First-principles data

Ni$_2$Rb$_2$F$_9$ (space group Cm) was studied in r²SCAN+U, where its theoretical smallest direct band-gap energy E$_g$,dir equals 0.53 eV.
Experiment gives H2O (ice, P63/mmc) an optical gap of 7.4 eV (ultraviolet absorption edge). ice VIII (H$_2$O) was studied in HSE06, where its theoretical smallest direct band-gap energy E$_g$,dir equals 7.54 eV.
Within HSE06, MoV$_2$O$_8$ (space group Pmn2$_1$) is found to have a theoretical smallest direct band-gap energy E$_g$,dir of 2.99 eV.
ScMgTlF$_6$ (space group F$\bar{4}$3m) was studied in r²SCAN0, where its theoretical smallest direct band-gap energy E$_g$,dir equals 7.48 eV, its mass per unit volume equals 4.89 g/cm^3 and its energy relative to the most stable decomposition products equals 37 meV atom⁻¹.
Within HSE06, Pb$_3$Cs$_2$Te$_3$Cl$_2$ (space group I4/mmm) is found to have a theoretical smallest direct band-gap energy E$_g$,dir of 1.58 eV.
CsTlTiO3 (space group P21/m) was studied in HSEsol, where its theoretical smallest direct band-gap energy E$_g$,dir equals 4.01 eV and its mass per unit volume equals 6.11 g/cm^3.
TaInF$_6$ (space group R$\bar{3}$) was studied in r2SCAN, where its theoretical smallest direct band-gap energy E$_g$,dir equals 3.96 eV.
Within r²SCAN+rVV10, LiPF$_6$ (space group R$\bar{3}$) is found to have a theoretical smallest direct band-gap energy E$_g$,dir of 9.13 eV.
Within r²SCAN+rVV10, Co$_2$O$_2$(SO$_4$)·3H$_2$O (space group Cc) is found to have a theoretical smallest direct band-gap energy E$_g$,dir of 1.86 eV.
In experiments on CoO2H (R-3m), the density is 4.931 g/cm³ (heterogenite, calculated from X-ray cell). Within HSE06, CoO$_2$H (space group R$\bar{3}$m) is found to have a theoretical smallest direct band-gap energy E$_g$,dir of 4.23 eV and a mass per unit volume of 5.09 g/cm^3.
BaCoIO6 (space group P312) was studied in HSE06, where its theoretical smallest direct band-gap energy E$_g$,dir equals 4.22 eV.
Sn$_2$Cs$_2$Se$_3$ (space group I2$_1$3) was studied in HSE06, where its theoretical smallest direct band-gap energy E$_g$,dir equals 1.43 eV.
Within r²SCAN+D4, AlH2Cl (space group C2/m) is found to have a theoretical smallest direct band-gap energy E$_g$,dir of 4.37 eV.
Within HSE06, P$_4$O$_6$ (space group P2$_1$/m) is found to have a theoretical smallest direct band-gap energy E$_g$,dir of 4.88 eV.
CoP$_2$O$_6$ (space group C2) was studied in r²SCAN+U, where its theoretical smallest direct band-gap energy E$_g$,dir equals 4.34 eV.
huntite-type HoGa$_3$B$_4$O$_{12}$ was studied in HSE06 (remark: 4f levels left out), where its theoretical smallest direct band-gap energy E$_g$,dir equals 7.03 eV.
NbCsB$_2$O$_6$ (space group Pmn2$_1$) was studied in HSE06, where its theoretical smallest direct band-gap energy E$_g$,dir equals 5.02 eV.
Within HSE06, Ti2Ir2ZnSn2 (space group I-42d) is found to have a theoretical smallest direct band-gap energy E$_g$,dir of 1.36 eV.
In the lab, TaTlS3 (Pnma) shows a band gap of 0.78 eV (chain structure of edge-sharing double octahedra, powder, optical measurement). Within r²SCAN+rVV10, TaTlS$_3$ (space group Pnma) is found to have a theoretical smallest direct band-gap energy E$_g$,dir of 0.58 eV.
Sn$_4$AuK$_3$ (space group Pmmn) was studied in HSE06, where its theoretical smallest direct band-gap energy E$_g$,dir equals 0.75 eV.
Zr$_2$Nd$_2$O$_7$ (space group Fd$\bar{3}$m) was studied in HSE06 (remark: 4f levels left out), where its theoretical smallest direct band-gap energy E$_g$,dir equals 5.17 eV.
CdS$_2$O$_7$ (space group P2$_1$/c) was studied in r²SCANh, where its theoretical smallest direct band-gap energy E$_g$,dir equals 5.97 eV, its mass per unit volume equals 3.16 g/cm^3 and its energy relative to the most stable decomposition products equals 8 meV atom⁻¹.
RhAsS (space group P2$_1$3) was studied in HSE06, where its theoretical smallest direct band-gap energy E$_g$,dir equals 2.27 eV.
Within HSE06, Bi$_2$Au$_2$AgRb$_3$ (space group C2/m) is found to have a theoretical smallest direct band-gap energy E$_g$,dir of 1.47 eV.
Within r2SCAN, CaP$_2$O$_6$ (space group P4$_3$2$_1$2) (spin polarisation off) is found to have a theoretical smallest direct band-gap energy E$_g$,dir of 6.40 eV.
In experiments on V2Mn2O7 (phase not stated), the smallest direct gap is 1.75 eV (film, optical direct transition). β-V$_2$Mn$_2$O$_7$ (space group C2/m) was studied in r²SCAN+U, where its theoretical smallest direct band-gap energy E$_g$,dir equals 1.30 eV.
BaAu2P4 (space group Fddd) was studied in r²SCAN+rVV10, where its theoretical smallest direct band-gap energy E$_g$,dir equals 0.80 eV.
Within HSE06, Ga$_2$Os$_3$Ge$_3$ (space group P$\bar{1}$) is found to have a theoretical smallest direct band-gap energy E$_g$,dir of 0.70 eV.
Within HSE06, InMgLiTeO$_6$ (space group R3) is found to have a theoretical smallest direct band-gap energy E$_g$,dir of 4.10 eV, a mass per unit volume of 5.58 g/cm^3 and an energy relative to the most stable decomposition products of 26 meV atom⁻¹.
GaZn$_2$CuTe$_4$ (space group P$\bar{4}$2m) was studied in HSE06, where its theoretical smallest direct band-gap energy E$_g$,dir equals 1.17 eV and its mass per unit volume equals 5.68 g/cm^3.
When SnIrTa (F-43m) is measured, the smallest direct gap is 2.4 eV (powder, diffuse reflectance). Within PBE0, SnIrTa (space group F$\bar{4}$3m) is found to have a theoretical smallest direct band-gap energy E$_g$,dir of 3.00 eV and a mass per unit volume of 13.86 g/cm^3.
CaSi2B2O8 (space group Pnma) was studied in HSE06, where its theoretical smallest direct band-gap energy E$_g$,dir equals 7.68 eV.